Simulation summary

tetragonal AlHfRu₂ [P4/mmm] by r²SCAN → C11 334 GPa, C12 172 GPa, C13 134 GPa, C33 371 GPa, C44 95.4 GPa, C66 124 GPa
monoclinic Zn₄Sr₃Ge₂ [C2/m] by r²SCAN → Sr 4d partial density of states at the Fermi level per eV per Sr atom 0.62, Zn 3d partial density of states at the Fermi level per eV per Zn atom 0.007, Ge 4s partial density of states at the Fermi level per eV per Ge atom 0.012, Ge 4p partial density of states at the Fermi level per eV per Ge atom 0.29
orthorhombic Au₆Pt₆Sr [Immm] by r²SCAN → resistivity–mean free path product along the worst axis 15.0 ×10⁻¹⁶ Ω m²
rhombohedral W₃Nb (10-17) [R-3m] by r²SCAN → E_vac − E_F 4.06 eV
α-Al₂O₃ [R-3c], zirconium-on-aluminum substitution next to a silicon-on-aluminum substitution by HSE → metastable (2+/1+) thermodynamic transition level above the valence band edge 5.56 eV, metastable (2+/1+) thermodynamic transition level below the conduction band edge 2.54 eV, metastable (1+/0) thermodynamic transition level above the valence band edge 5.24 eV, metastable (1+/0) thermodynamic transition level below the conduction band edge 2.86 eV, metastable (0/1−) thermodynamic transition level above the valence band edge 7.40 eV, metastable (0/1−) thermodynamic transition level below the conduction band edge 0.71 eV
LuV0.25Mn0.75O3 [Pnma], random alloy by HSE → calculated band gap 1.57 eV
trigonal GeAsSe [P-3m1] by r2SCAN+rVV10 → average volume per atom 22.8 Å3/atom [expt.: GeAsSe (Pnna): volume 24.94 Å³/atom (diffraction)]
SrYMg4 [F-43m] by r²SCAN → ε_2 at 0.5 eV excluding the intraband (Drude) term 95, ε_2 at 0.75 eV excluding the intraband (Drude) term 95, ε_2 at 1 eV excluding the intraband (Drude) term 34, ε_2 at 1.25 eV excluding the intraband (Drude) term 23, ε_2 at 1.5 eV excluding the intraband (Drude) term 9.9, ε_2 at 2 eV excluding the intraband (Drude) term 5.3
tetragonal MgBa₂Te₂F₂ [P-4m2] by r²SCAN → formation enthalpy -2.72 eV atom⁻¹
Co2NiCu3Sn6 [R-3], at 16 GPa by LDA → calculated band gap 0.00 eV
CsK2Ag3P2 [R-3m] by r2SCAN with spin–orbit coupling → valence-band spin splitting 0.00 meV, valence-band spin-splitting coefficient α 0.00 eV Å, conduction-band spin splitting 0.00 meV, CB spin-splitting coefficient α 0.00 eV Å
tetragonal Ga₂Cu₄MnMg [P4/mmm] by r²SCAN → site-resolved magnetic moment (Mn) 3.85 μ_B, site-resolved magnetic moment (Cu) 0.03 μ_B
tetragonal Sn₆Ru₄Ba [I-42m] by r²SCAN → resistivity–mean free path product along the worst axis 92.1 ×10⁻¹⁶ Ω m²
tetragonal AgCuScY [P4mm] by GGA-PBEsol → N(E) within ~0.2 eV of E_F 0.706 states/eV per atom, Fermi velocity averaged over the Fermi surface 4.032 10⁵ m/s, G_H 37.83 GPa, VRH Young's modulus 98.75 GPa, elastic constant C11 128.8 GPa, elastic constant C12 54.57 GPa
tetragonal Cs₂SH₂Se (211) [P4₂/m] by r2SCAN+rVV10 → E_surf 0.26 J/m^2
orthorhombic Cu₂SiO₃ (100) [Cmc2₁] by r²SCAN → surface ionization potential (IP) 4.90 eV
monoclinic CrInS₂ [Cm] by r²SCAN → T_MF 242 K, magnon band width 52 meV, maximum magnon velocity v_max 13 km/s
monoclinic ordered HgS₀.₂₅Se₀.₇₅ [Cm] by HSE → calculated band gap 0.00 eV
tetragonal Ga₂CuAsS₂ [I-4m2] by r2SCAN+rVV10 → formation enthalpy -0.58 eV atom⁻¹
α-W(111)/PbTi₃O₇(001) by r2SCAN+rVV10 → shortest nearest-neighbour distance across the interface 1.99 Å, potential step due to the interface dipole -0.15 eV
Rb2BeF4 [Pnma] by r²SCAN → phonon free energy at 50 K 51 meV/atom, phonon free energy at 100 K 47 meV/atom, phonon free energy at 200 K 29 meV/atom, phonon free energy at 298 K 2 meV/atom, phonon free energy at 600 K -120 meV/atom, phonon free energy at 1000 K -337 meV/atom
AgAlSe2 [Ibam] by GGA-PBEsol (remark: doubtful) → direction-averaged hole mass m_h (harmonic mean) 0.856 m₀
orthorhombic TiZrAgS₄ [Imm2] by r²SCAN → normalized first moment of the occupied S 3p projected density of states about E_F -4.07 eV
monoclinic CeNa₂Rb₂O₄ [C2/m] by r²SCAN → convex hull distance ΔE_hull 0.0 meV/atom, cohesive energy 4.28 eV atom⁻¹, density ρ 4.14 g/cm³
orthorhombic InMnZnS₄ [Imma] by r²SCAN → mean force-constant self-term for Zn 84 N/m, mean force-constant self-term for Mn 123 N/m, mean force-constant self-term for In 131 N/m, mean force-constant self-term for S 116 N/m
natisite-type TiLi₂SiO₅ by r²SCAN → K_0 114 GPa
tetragonal BaTe₂ [I4/mcm] by r²SCAN → phonon thermal conductivity κ_ph in the direction where it is highest, from the Boltzmann equation with r2SCAN at room temperature 1.42 W/m-K
C2H12F6N6Ti [C2/m] by LDA (remark: doubtful: it includes the strain energy of another functional's geometry) → formation enthalpy -1.45 eV atom⁻¹
monoclinic CaTa₂O₂₁P₆ [C2/m], lithium-on-calcium substitution by r2SCAN with HSE06 band edges (remark: further charges may be stable) → (0/1−) thermodynamic transition level above the valence band edge 2.02 eV, (0/1−) thermodynamic transition level below the conduction band edge 2.79 eV
monoclinic C₇H₁₂AgNO₃S [C2] by r2SCAN+rVV10 → effective mass of electrons in the layer plane 1.8 m₀, electron DOS mass m_de 2.7 m₀, conduction band effective density of states N_c at room temperature 1.1e+20 per cm³, CB1–CB2 separation 0.28 eV, m_h 3.3 m₀, m_h* (∥ layers) 2.2 m₀
trigonal Ta₂SrBa₃O₉ [P-3m1], conduction-band electrons by r2SCAN with spin–orbit coupling → thermoelectric power at 600 K and a carrier density of 1e+18 cm⁻³ -694 μV/K, thermoelectric power at 600 K and a carrier density of 1e+19 cm⁻³ -497 μV/K, thermoelectric power at 600 K and a carrier density of 1e+20 cm⁻³ -308 μV/K, thermoelectric power at 600 K and a carrier density of 1e+21 cm⁻³ -138 μV/K
trigonal Bi₂AcLi₂K [P-3m1] by GGA-PBEsol → conduction-band effective mass 0.60 m₀